First-principles data

DFT-r2SCAN predicts that tetragonal NaTcO4 (#125) has a theoretical minimum direct band gap of 3.36 eV.

HSEsol predicts that KAgS2 (P4/mbm) has a net spin moment of 0.0 μB per atom.

DFT-r2SCAN predicts that tetragonal Gd2PtTl (#123) has a ΔE_f of -0.8 eV atom⁻¹.

DFT-r2SCAN predicts that orthorhombic K2P3 (#69) has a calculated density of 1.98 g cm⁻³, a ΔE vs. competing phases of -36 meV per atom and a cohesive energy of 2.94 eV atom⁻¹.

SevenNet-l3i5+D3(BJ) (machine-learned potential) gives orthorhombic ordered Sn0.5Si0.5O2 (#65) (in the unit cell of GeSiO4) (remark: without LO-TO splitting) a maximum zone-center phonon frequency (no LO-TO splitting) of 1052 cm⁻¹.

DFT-r2SCAN gives tetragonal KHoIn7 (#123) a calculated density of 6.66 g cm⁻³, a ΔE vs. competing phases of 64 meV per atom and a Fermi-level density of states of 0.37 per eV per atom.

DFT-PBEsol predicts that cubic YGa6 (#221) has a V/N of 29 A^3/atom. In experiments on YGa6 (P4/nbm), the volume is 19.07 Å³/atom (diffraction).

DFT-PBEsol gives InGaP2 (P4/mmm) (remark: doubtful) an average Fermi velocity of 6.674 10⁵ m/s.